DFT results

- InRhI6 in C2: r2SCAN+rVV10 volume 36.0 Å³/atom
- NiAs-type RhBi in P6$_{3}$/mmc: DFT-r2SCAN volume 21.0 Å³/atom; vs measured: volume 20.55 Å³/atom (diffraction)
- Nb3 Sc2 Si3 in Amm2: DFT-r2SCAN volume 17.3 Å³/atom
- Ag4 Au5 Mg1 in P4/mmm: DFT-r2SCAN volume 17.6 Å³/atom